Calculations on Ag2CdGeSe4 in I-4 with r²SCAN (remark: doubtful) yield a direction-averaged lattice contribution to the thermal conductivity at room temperature of 0.548 W/m·K, a κph(300 K) perpendicular to the c axis of 0.553 W/m·K, a c-axis phonon thermal conductivity κph at room temperature of 0.539 W/m·K and a directionally averaged lattice thermal conductivity at room temperature without isotope scattering of 0.549 W/m·K. With PET-OMat-S+D3(BJ) (machine-learned potential), we obtain for tetragonal Ga2MgSiAs4 in I-42m (remark: doubtful) a direction-averaged lattice contribution to the thermal conductivity at room temperature of 17.48 W/m·K, a κph(300 K) perpendicular to the c axis of 17.79 W/m·K, a c-axis phonon thermal conductivity κph at room temperature of 16.87 W/m·K and a directionally averaged lattice thermal conductivity at room temperature without isotope scattering of 17.66 W/m·K. Calculations on tetragonal B3N2P in I-4m2 ((110) biaxial strain, ε = +1.5%) with r²SCAN (remark: doubtful: two programs disagree under PBEsol) yield a direction-averaged lattice contribution to the thermal conductivity at room temperature of 139.2 W/m·K, a κph(300 K) perpendicular to the c axis of 157.6 W/m·K and a directionally averaged lattice thermal conductivity at room temperature without isotope scattering of 152.1 W/m·K. With PET-OMat-S+D3(BJ) (machine-learned potential), we obtain for cubic Al3GaAs4 in P-43m a direction-averaged lattice contribution to the thermal conductivity at room temperature of 42.29 W/m·K and a directionally averaged lattice thermal conductivity at room temperature without isotope scattering of 42.75 W/m·K. Calculations on rhombohedral Zn3CdTe4 in R3m with PET-MAD-S 1.6 (machine-learned potential) yield a direction-averaged lattice contribution to the thermal conductivity at room temperature of 7.399 W/m·K, a κph(300 K) perpendicular to the c axis of 8.522 W/m·K, a c-axis phonon thermal conductivity κph at room temperature of 5.154 W/m·K and a directionally averaged lattice thermal conductivity at room temperature without isotope scattering of 7.627 W/m·K. Calculations on orthorhombic Hg2Cd2MgTe5 in Imm2 with PET-OMAD-S (machine-learned potential) yield a direction-averaged lattice contribution to the thermal conductivity at room temperature of 0.851 W/m·K and a directionally averaged lattice thermal conductivity at room temperature without isotope scattering of 0.855 W/m·K. With PET-OMat-S (machine-learned potential), we obtain for ScGaAl2N4 in Cmmm (+1% biaxial strain in the (100) plane) a direction-averaged lattice contribution to the thermal conductivity at room temperature of 8.307 W/m·K and a directionally averaged lattice thermal conductivity at room temperature without isotope scattering of 8.334 W/m·K. Calculations on trigonal Sc2O2S in P-3m1 (-1.5% [0001] uniaxial strain) with PET-OMat-S+D3(BJ) (machine-learned potential) yield a direction-averaged lattice contribution to the thermal conductivity at room temperature of 16.49 W/m·K, a κph(300 K) perpendicular to the c axis of 18.17 W/m·K, a c-axis phonon thermal conductivity κph at room temperature of 13.14 W/m·K and a directionally averaged lattice thermal conductivity at room temperature without isotope scattering of 16.64 W/m·K. Calculations on CuAu-ordered InCuS2 with r²SCAN yield a direction-averaged lattice contribution to the thermal conductivity at room temperature of 9.959 W/m·K, a κph(300 K) perpendicular to the c axis of 10.74 W/m·K, a c-axis phonon thermal conductivity κph at room temperature of 8.403 W/m·K and a directionally averaged lattice thermal conductivity at room temperature without isotope scattering of 10.02 W/m·K. When InCuS2 (chalcopyrite, I-42d) is measured, the thermal conductivity is 0.037 W/(cm K). With PET-OMat-S+D3(BJ) (machine-learned potential), we obtain for Sr6ZrO8 in Fm-3m (at 6 GPa) a direction-averaged lattice contribution to the thermal conductivity at room temperature of 7.948 W/m·K and a directionally averaged lattice thermal conductivity at room temperature without isotope scattering of 7.981 W/m·K. With r²SCAN, we obtain for anatase TiO2 in I4_1/amd a direction-averaged lattice contribution to the thermal conductivity at room temperature of 11.82 W/m·K, a κph(300 K) perpendicular to the c axis of 14.20 W/m·K, a c-axis phonon thermal conductivity κph at room temperature of 7.048 W/m·K and a directionally averaged lattice thermal conductivity at room temperature without isotope scattering of 11.86 W/m·K. Measurements on TiO2 (I41/amd) find a thermal conductivity of 13.9 W/(m K) (film, 345 nm, in the basal plane, 295 K, beam-offset time-domain thermoreflectance) and a thermal conductivity of 4.3 W/(m K) (film, 345 nm, along c, 295 K, time-domain thermoreflectance). Measurements on TiO2 (anatase, I41/amd) find a thermal conductivity of 5.7 W/(m K) (300 nm polycrystalline sputtered film, through-thickness, electrical conductivity below 3 S/m, pulsed light heating thermoreflectance).